{"compound": "monoclinic Al₂GaInO₆", "space_group": "#8", "method": "HSE06", "calculated minimum vertical band gap [eV]": 4.268}
{"compound": "monoclinic lanthanum tungsten nitride", "space_group": "#11", "method": "HSE06", "calculated minimum vertical band gap [eV]": 2.708, "experiment": "LaWN3 (R3c): smallest direct gap 2.2 eV (powder)"}
{"compound": "trigonal Al₂AsIn₄P₅", "space_group": "#156", "system": "on the lattice of In4Ga2P5As", "method": "evGW@r²SCAN", "calculated minimum vertical band gap [eV]": 1.673}
{"compound": "rhombohedral ordered Sn₀.₁Ge₀.₃Si₀.₆", "space_group": "#160", "method": "r²SCAN", "calculated minimum vertical band gap [eV]": 0.442}
{"compound": "monoclinic potassium pentaselenide", "space_group": "#12", "system": "at 4 GPa", "method": "r²SCAN+D3(BJ)", "calculated minimum vertical band gap [eV]": 1.113}
{"compound": "trigonal Ba₃Nb₂O₉Sr", "space_group": "#164", "system": "+2.4% biaxial strain in the (0001) plane", "method": "M08-SO", "calculated minimum vertical band gap [eV]": 7.262}
{"compound": "CaAlAsO", "space_group": "P63mc", "method": "N12-SX", "calculated minimum vertical band gap [eV]": 3.514}
{"compound": "monoclinic AlGePSr₂", "space_group": "#11", "system": "on the lattice of Ca2AlGeP", "method": "HSE06", "calculated minimum vertical band gap [eV]": 0.208}
{"compound": "hexagonal molybdenum dinitride", "space_group": "#194", "system": "+2.4% uniaxial strain along [1-100], other dimensions held", "method": "RS-DDH", "calculated minimum vertical band gap [eV]": 1.367}
{"compound": "monoclinic scandium pyrogermanate", "space_group": "#12", "system": "at 9 GPa", "method": "DSH", "calculated minimum vertical band gap [eV]": 7.976}
{"compound": "trigonal Cd₃HgS₂Te₂", "space_group": "#156", "system": "+2% uniaxial strain along [0001], other dimensions held", "method": "HSEsol", "calculated minimum vertical band gap [eV]": 0.362, "ΔE vs. the undeformed cell [meV per atom]": 2.767, "uniaxial tensile stress (negative in compression) [GPa]": 1.713}
{"compound": "GaAl3As2BiSb", "space_group": "Cm", "method": "PBEsol0", "calculated minimum vertical band gap [eV]": 1.378}